Calculated properties

Q: What does DFT (r2SCAN) give for a (001)-oriented Cs1 F2 Tl1 surface (space group C2/m) (10.8 Å thick layer)?
A: The surface energy σ is 0.35 J m⁻².

Q: What does r2SCAN+rVV10 give for Fm-3m AcH2(110) on R-3m RbTbSe2(10-14), fit 2 (remark: this method failed a lab check: work of separation)?
A: The W<sub>sep</sub> is 0.814 J m⁻².

Q: What does DFT (r2SCAN) give for Mg on Si's site next to interstitial Li in alpha-quartz SiO2 (space group P3221) (remark: the host may rearrange around Mg_Si(0))?
A: The pairing energy ((Mg<sub>Si</sub>-Li<sub>i</sub>)<sup>+1</sup> from Mg<sub>Si</sub><sup>0</sup> + Li<sub>i</sub><sup>+1</sup>, positive if bound) is 0.70 eV.

Task: estimate the HSE06 + SOC result for n-type conduction in columbite-type magnesium metavanadate (space group Pbcn).
Answer: Seebeck coefficient at 300 K and a carrier concentration of 1e+18 cm⁻³ -713 μV K⁻¹, Seebeck coefficient at 300 K and a carrier concentration of 1e+19 cm⁻³ -515 μV K⁻¹, Seebeck coefficient at 300 K and a carrier concentration of 1e+20 cm⁻³ -320 μV K⁻¹ and Seebeck coefficient at 300 K and a carrier concentration of 1e+21 cm⁻³ -146 μV K⁻¹

Task: estimate the r2SCAN+U result for triclinic silver dimolybdate.
Answer: modulus of rigidity 18 GPa and elastic modulus (E) 49 GPa

Task: estimate the r2SCAN with HSE06 band edges result for substitutional vanadium on the Sc site in Ba1 O10 Sc2 Si3 (space group P2<sub>1</sub>/m) (remark: further charges may be stable).
Answer: ZPL (e⁻ capture at q = +1) 4.38 eV, d<sub>FC</sub> (electron capture, initial charge state +1) 1.05 eV, average phonon energy for electron capture in charge state +1 91 meV, lower bound on the Huang–Rhys factor S for electron capture in charge state +1 11.6, classical barrier for electron capture by multiphonon emission at a center of charge +1 2.64 eV and PL band maximum ħω_max for radiative capture of a CBM electron in charge state +1 3.33 eV

Q: What does r2SCAN+rVV10 with HSE06 band edges give for As on S's site in BS2 (space group P21/c) (site 4e at 0.39 0.74 0.78)?
A: The E(+1/0) - E<sub>VBM</sub> is 0.53 eV, the donor ionization energy (+1/0) is 2.74 eV, the acceptor ionization energy (0/-1) is 2.14 eV and the E<sub>CBM</sub> - E(0/-1) is 1.13 eV.

Q: What does DFT (r2SCAN) give for Hf2 Ni1 Ta1 (space group P4/mmm)?
A: The imaginary part of the interband dielectric function at 0.5 eV is 70, the imaginary part of the interband dielectric function at 0.75 eV is 65, the imaginary part of the interband dielectric function at 1 eV is 48, the imaginary part of the interband dielectric function at 1.25 eV is 46, the imaginary part of the interband dielectric function at 1.5 eV is 41 and the imaginary part of the interband dielectric function at 2 eV is 27.

Q: What does r2SCAN with HSE06 band edges give for a Sn-on-P antisite defect (Sn<sub>P</sub>) in chalcopyrite MgSnP<sub>2</sub>?
A: The PL FWHM (300 K, hole capture, initial charge -1) is 0.25 eV.

Task: estimate the DFT (r2SCAN) result for a (100)-oriented Fe7 Ga1 surface (space group P4/mmm).
Answer: surface energy σ 2.30 J m⁻²

Task: estimate the DFT (PBEsol) result for Cs1 Sc1 Se1 Te1 (space group R3m).
Answer: θ<sub>D</sub> from the mean sound velocity 216.9 K

Task: estimate the SG4 result for a neutral Ga-on-In antisite in Mg2In3GaO8 (space group R-3m) (56-atom cell, from the pure elements).
Answer: formation enthalpy -0.86 eV

Q: What does r2SCAN+U and HSE06 give for C4 Ca1 Co3 O12 (space group P1)?
A: The maximum longitudinal piezoelectric coefficient e<sub>33</sub>* is 0.49 C m⁻², the longitudinal d<sub>max</sub> is 7.5 pC/N, the maximum shear piezoelectric charge constant is 17.6 pC/N, the magnitude of d<sub>h</sub> is 0.9 pC/N, the largest longitudinal piezoelectric voltage constant is 86.0 mV m/N and the highest thickness coupling coefficient k_t² is 1.4 %.

Task: estimate the hybrid DFT (HSE06) result for the Ga–O complex (Ga<sub>Al</sub>–O<sub>i</sub>) in alpha-alumina.
Answer: E(+1/0) - E<sub>VBM</sub> 1.34 eV, donor ionization energy (+1/0) 6.76 eV, E(0/-2) - E<sub>VBM</sub> 4.17 eV and E<sub>CBM</sub> - E(0/-2) 3.94 eV

Q: What does r2SCAN+rVV10 give for cesium antimony bromide (Cs<sub>3</sub>Sb<sub>2</sub>Br<sub>9</sub>) (space group P-3m1)?
A: The electric field gradient (EFG) V<sub>zz</sub> at antimony nuclei is -3.96 ×10²¹ V/m², the asymmetry parameter of the electric field gradient at Sb is 0.00, the modulus of the antimony nuclear quadrupole coupling e²Qq/h is 52.1 MHz and the highest-frequency Sb NQR line is 15.6 MHz.

Q: What does DFT (r2SCAN) give for Al3 Lu1 O8 Pb2 (space group Pn-3m)?
A: The B is 110 GPa.

Task: estimate the DFT (r2SCAN) result for Ca2 Cu1 Rh2 Si3 (space group Amm2).
Answer: mean atomic volume 17.6 Å³ per atom

Q: What does r2SCAN+rVV10 give for a random alloy of Mg0.938Mn0.062Te (space group P63mc)?
A: The E<sub>mix</sub> is 1.4 meV per atom, the interaction parameter Ω is 0.048 eV per shared site, the total spin moment per atom is 0.00 μ_B/atom, the ρ<sub>calc</sub> is 3.84 g/cm^3 and the deviation from Vegard's law, (V − V<sub>Vegard</sub>)/V<sub>Vegard</sub> is 0.0 %.

Q: What does DFT (r2SCAN) give for Fe1 Pr1 Si1 (space group P4/nmm)?
A: The average Fe spin magnetic moment within the atomic sphere is 2.45 μB.

Task: estimate the r2SCAN+rVV10 with HSE06 band edges result for substitutional C on the O site (C<sub>O</sub>) in tin monoxide (SnO) (space group Pmn2<sub>1</sub>) (under the most favorable growth conditions for the defect).
Answer: E<sub>form</sub> (E<sub>F</sub> at midgap) 3.75 eV

Task: estimate the SCAN result for NiB (space group Cmcm).
Answer: heat of formation -0.25 eV/atom
Experimentally, it has a formation enthalpy of -46 kJ/mol, or -0.2384 eV/atom (quoted from thermochemical reference data).

Task: estimate the DFT (r2SCAN) result for C1 Sb1 Sn1 Y4 (space group Cmcm) (remark: metallic, and in good metals electrons carry most of the heat).
Answer: ratio of bulk to shear moduli (K/G) 1.71, longitudinal wave velocity 4.81 km/s, transverse acoustic velocity 2.76 km/s, mean sound velocity v<sub>m</sub> 3.06 km/s, Debye temperature θ<sub>D</sub> 308 K and κ<sub>min</sub> 0.66 W/m-K

Task: estimate the DFT (PBEsol) result for Ni3 W1 Zn2 (space group P4/mmm).
Answer: N(E) within ~0.2 eV of E<sub>F</sub> 0.529 states/eV per atom, Voigt–Reuss–Hill shear modulus 93.65 GPa, E<sub>VRH</sub> 243.2 GPa, stiffness matrix element C11 353.9 GPa, stiffness matrix element C12 113.2 GPa and stiffness matrix element C13 162.8 GPa

Q: What does hybrid DFT (HSE06) give for Al3 Cl1 Na4 O12 Si3 (space group P-43n)?
A: The high-frequency dielectric constant is 2.16, the index of refraction (n) is 1.47, the n<sub>max</sub> − n<sub>min</sub> is 0.000, the electronic zero-frequency reflectivity R(0) is 0.036 and the α<sub>el</sub> is 23.2 Å³ per formula unit.
In experiments on Al3 Cl1 Na4 O12 Si3 (P-43n), the refractive index is 1.485 (sodalite, at 589 nm).

Task: estimate the HSE06 + SOC result for holes in the valence band of ordered In<sub>0.5</sub>Ga<sub>0.5</sub>N (space group I-42d).
Answer: maximum PF/τ at 300 K 19 ×10¹⁰ W/(m K² s), maximum PF/τ at 600 K 54 ×10¹⁰ W/(m K² s) and maximum PF/τ at 900 K 90 ×10¹⁰ W/(m K² s)

Task: estimate the DFT (r2SCAN) result for Pd3Au2Al4 (space group C2/m).
Answer: average Bader volume of Pd 20.2 Å³, average Bader volume of Au 23.7 Å³ and average Bader volume of Al 6.8 Å³

Q: What does r2SCAN+rVV10 give for Br3 F3 N3 P3 (space group Cmc2<sub>1</sub>)?
A: The convex hull distance ΔE<sub>hull</sub> is 29 meV per atom, the cohesive energy is 3.83 eV/atom and the ρ<sub>calc</sub> is 3.03 g/cm^3.

Task: estimate the DFT (r2SCAN) result for Sc5 Se2 (space group C2/c).
Answer: heat of formation -0.97 eV/atom

Q: What does r2SCAN+U shifted to the HSE06 gap give for B2 Ba1 Mo1 O6 (space group P-1)?
A: The computed absorption onset relative to the band gap is 1.41 eV, the lowest photon energy with direct absorption coefficient α<sub>dir</sub> ≥ 10 μm⁻¹ is 4.23 eV, the α<sub>dir</sub>(589 nm) is 0.35 per μm and the ideal PCE at 0.5 μm absorber thickness (direct transitions only) is 6.2 %.

Q: What does r2SCAN+rVV10 give for Cs2NbBr6 (space group Fm-3m)?
A: The valence-band effective DOS at 300 K is 5.8e+20 cm^-3, the E(VB) − E(VB−1) in the spin channel of the valence-band maximum is 1.64 eV and the energy distance to the opposite-spin VBM is 1.69 eV.

Q: What does hybrid DFT (HSE06) give for Ag1 Ba1 Ga3 (space group I-4m2)?
A: The lowest Γ-point phonon frequency excluding acoustic modes (imaginary reported as negative) is 56.29 cm-1.

Q: What does r2SCAN+rVV10 with HSE06 band edges give for an I-42d CdGeAs<sub>2</sub> (100)/Pnma CsPbBr<sub>3</sub> (010) heterostructure?
A: The valence band offset E<sub>v</sub>(CdGeAs<sub>2</sub>) − E<sub>v</sub>(CsPbBr<sub>3</sub>) is 0.201 eV and the conduction band offset E<sub>c</sub>(CdGeAs<sub>2</sub>) − E<sub>c</sub>(CsPbBr<sub>3</sub>) is -1.01 eV.